Calculated properties

HgSbI (space group C2/m, No. 12) was studied in r2SCAN+rVV10, where its ΔEf equals -0.19 eV per atom.
Within DFT-r2SCAN, sodium thallium sulfide (NaTlS) (space group P3m1, No. 156) is found to have a ΔEf of -0.82 eV per atom.
Within r2SCANh, Heusler Co2FeGe (space group Fm-3m, No. 225) is found to have a ΔEf of -0.25 eV per atom. Experimentally, Co2FeGe (Fm-3m) has a formation enthalpy of -46 kJ/mol (at 298 K, by direct synthesis calorimetry).
Within vdW-DF3-opt1, Sc2Rh4GaAl (space group P4/mmm) is found to have a ΔEf of -1.06 eV per atom.
Within r2SCANh, SrCd2Sb2 (space group P-3m1) is found to have a ΔEf of -0.69 eV per atom.
Within r2SCAN+U, potassium manganese vanadium oxide (K2MnV4O12) (space group P21/c, No. 14) is found to have a ΔEf of -2.40 eV per atom.
Within PET-OMat-S (machine-learned potential), the W-Ag-Rh compound W2AgRh (space group Pmm2, No. 25) is found to have a ΔEf of 0.30 eV per atom.
perovskite KZnF3 (space group Pm-3m) was studied in BLYP, where its ΔEf equals -2.64 eV per atom.